rock-salt SrO (Fm-3m): theory against experiment

LO phonon
- calculated, RPBE: 433 cm⁻¹
- calculated, DFT (LDA): 473 cm⁻¹
- calculated, B3LYP: 467 cm⁻¹
- calculated, revPBE+D3: 461 cm⁻¹
- calculated, r2SCAN0: 489 cm⁻¹
- calculated, DFT-HSE06: 474 cm⁻¹
- calculated, r2SCAN+D4: 473 cm⁻¹
- calculated, DFT-PBEsol: 459 cm⁻¹
- calculated, DFT-r2SCAN: 470 cm⁻¹
- calculated, revPBE: 437 cm⁻¹
- calculated, r2SCAN+D3: 476 cm⁻¹
- calculated, DFT-PBE: 446 cm⁻¹
- calculated, PBE+D3: 459 cm⁻¹
- calculated, PBE0: 475 cm⁻¹
- experiment: 472 cm⁻¹
- experiment: 487 cm⁻¹ (approximate, from high-frequency cut-off, second-order Raman)
- experiment: 480 cm⁻¹ (rocksalt)

Shear modulus
- calculated, DFT-r2SCAN: 59.96 GPa
- calculated, HSEsol: 62.7 GPa
- calculated, DFT-HSE06: 59.07 GPa
- calculated, DFT-PBE: 55.41 GPa
- calculated, revPBE+D3: 57.8 GPa
- calculated, optB88-vdW: 62.63 GPa
- calculated, rVV10: 58.1 GPa
- calculated, AM05: 57.8 GPa
- calculated, PET-MAD-S 1.6+D3(BJ) (machine-learned potential): 61.14 GPa
- calculated, DFT-PBEsol: 59.6 GPa
- calculated, revPBE: 51.9 GPa
- calculated, DFT (LDA): 64.16 GPa
- calculated, PBE0: 59.6 GPa
- calculated, optB86b-vdW: 59 GPa
- experiment: 60.7 GPa (240 K, Hill average of single-crystal elastic constants)
- experiment: 59 GPa (cubic, polycrystal, 293 K)

Band gap
- calculated, DFT-r2SCAN: 3.80 eV
- calculated, DFT-PBEsol: 3.20 eV
- calculated, DFT-PBE: 3.31 eV
- calculated, vdW-DF3-opt2: 3.26 eV
- calculated, GW (G0W0 from HSE06): 5.64 eV
- calculated, PBE0, on the r2SCAN structure: 5.53 eV
- calculated, GW (G0W0 from LDA): 5.36 eV
- calculated, PBE0: 5.53 eV
- calculated, PBE+D4: 3.26 eV
- calculated, mBJ, on the r2SCAN structure: 4.94 eV
- calculated, CAM-B3LYP, on the r2SCAN structure: 7.99 eV
- calculated, DFT (LDA): 3.14 eV
- calculated, GW (G0W0 from r2SCAN): 5.18 eV
- calculated, GW (G0W0 from PBE): 4.93 eV
- experiment: 5.8 eV
- experiment: 5.7 eV

C12
- calculated, PBE+D3: 44.77 GPa
- calculated, MS2: 47.6 GPa
- calculated, AM05: 47.37 GPa
- calculated, PET-OMAD-S (machine-learned potential): 45.69 GPa
- calculated, rigid-ion Morse (force field): 28.42 GPa
- calculated, DFT-PBE: 46.94 GPa
- calculated, DFT-PBEsol: 48.13 GPa
- calculated, DFT-HSE06: 51.3 GPa
- calculated, r2SCAN+D3: 48.6 GPa
- calculated, vdW-DF-cx: 45.8 GPa
- calculated, PBE0: 51.3 GPa
- calculated, SCAN: 49.7 GPa
- calculated, r2SCAN+D4: 48.8 GPa
- calculated, B3LYP: 50.3 GPa
- experiment: 47 GPa

C11
- calculated, DFT-PBEsol: 185.5 GPa
- calculated, PET-OMat-S (machine-learned potential): 159.1 GPa
- calculated, PBE0: 177 GPa
- calculated, DFT (LDA): 209.9 GPa
- calculated, rev-vdW-DF2: 176.1 GPa
- calculated, r2SCAN+D3(BJ): 194 GPa
- calculated, MACE-MPA-0 (machine-learned potential): 167.4 GPa
- calculated, SCAN: 198 GPa
- calculated, DFT-r2SCAN: 185 GPa
- calculated, HSE06+D3: 205 GPa
- calculated, B3PW91: 175.8 GPa
- calculated, DFT-PBE: 160.9 GPa
- calculated, optB88-vdW: 183 GPa
- calculated, r2SCAN0: 191 GPa
- experiment: 170 GPa (298 K)
- experiment: 160.1 GPa (cubic, single crystal, 300 K)
- experiment: 173 GPa

Bulk modulus
- calculated, PBEsol, Reuss's bound at 300 K, on the crystal relaxed again in that: 88.9 GPa
- calculated, DFT (LDA): 104.4 GPa
- calculated, revPBE+D3(BJ): 87.62 GPa
- calculated, r2SCAN, Reuss's bound at 300 K: 89 GPa
- calculated, vdW-DF-cx: 93.1 GPa
- calculated, DFT-r2SCAN: 93.8 GPa
- calculated, PBEsol+D3(BJ): 102 GPa
- calculated, PBE+D3(BJ): 90.16 GPa
- calculated, DFT-PBEsol: 93.93 GPa
- calculated, AM05: 89.5 GPa
- calculated, DFT-PBE: 84.91 GPa
- calculated, MACE-MPA-0+D3(BJ) (machine-learned potential): 91.87 GPa
- calculated, DFT-HSE06: 92.6 GPa
- calculated, PBE0: 93.2 GPa
- experiment: 88 GPa (ultrasonics)
- experiment: 91 GPa (NaCl type, mean cation polyhedral modulus, equals crystal's by symmetry)
- experiment: 91.3 GPa (powder)
- experiment: 91.2 GPa (adiabatic)

Entropy at 300 K
- calculated, DFT (LDA): 53.06 J/(K mol SrO)
- calculated, DFT-r2SCAN: 54 J/(K mol SrO)
- calculated, DFT-PBEsol: 54.84 J/(K mol SrO)
- calculated, PET-OMAD-S (machine-learned potential): 56.62 J/(K mol SrO)
- calculated, DFT-PBE: 56.88 J/(K mol SrO)
- experiment: 54.4 J/(mol K) (standard entropy, 298.15 K, evaluated compilation)

Electronic dielectric constant
- calculated, PBE+D3: 3.8
- calculated, DFT-PBEsol: 3.87
- calculated, PBE0: 3.35
- calculated, DFT (LDA): 3.88
- calculated, DFT-r2SCAN: 3.52
- calculated, RPBE: 3.74
- calculated, DFT-PBE: 3.79
- calculated, r2SCAN+D4: 3.519
- calculated, r2SCAN with independent particles and HSE06's gap, on the r2SCAN structure: 3.33
- calculated, HSE06 with independent particles, by independent particles on HSE06's bands: 3.23
- calculated, r2SCANh: 3.39
- calculated, DFT-HSE06: 3.36
- calculated, r2SCAN shifted to the HSE06 gap: 3.33
- calculated, AM05: 3.839
- experiment: 3.46 (rocksalt)
- experiment: 3.3 (square of refractive index)
- experiment: 3.31 (square of refractive index, labelled sodium D line)
- experiment: 3.45 (rock-salt)

Poisson's ratio
- calculated, DFT-HSE06: 0.236
- calculated, PET-OMat-S (machine-learned potential): 0.229
- calculated, PBE0: 0.237
- calculated, DFT-PBEsol: 0.238
- calculated, SevenNet-l3i5+D3(BJ) (machine-learned potential): 0.227
- calculated, optB88-vdW: 0.229
- calculated, vdW-DF2: 0.226
- calculated, optPBE-vdW: 0.231
- calculated, PBEsol+D3(BJ): 0.232
- calculated, DFT (LDA): 0.245
- calculated, DFT-PBE: 0.232
- calculated, RPBE: 0.226
- calculated, DFT-r2SCAN: 0.236
- calculated, revTPSS: 0.236
- experiment: 0.235 (isotropic average of measured elastic constants)
- experiment: 0.21 (cubic, polycrystal, 293 K)

Density
- calculated, DFT (LDA): 5.253 g/cm³
- calculated, HSEsol: 5.18 g/cm³
- calculated, SCAN: 5.06 g/cm³
- calculated, optB86b-vdW: 5.03 g/cm³
- calculated, DFT-PBE: 4.88 g/cm³
- calculated, PBE0: 5.03 g/cm³
- calculated, DFT-PBEsol: 5.087 g/cm³
- calculated, r2SCANh: 5.03 g/cm³
- calculated, r2SCAN+rVV10: 5.07 g/cm³
- calculated, DFT-r2SCAN: 5.01 g/cm³
- calculated, vdW-DF-cx: 5.08 g/cm³
- calculated, DFT-HSE06: 5.03 g/cm³
- calculated, r2SCAN+D3(BJ): 5.042 g/cm³
- calculated, rev-vdW-DF2: 4.996 g/cm³
- experiment: 5.1 g/cm³ (rock-salt)
- experiment: 4.99 g/cm³ (rock salt, 300 K, X-ray density)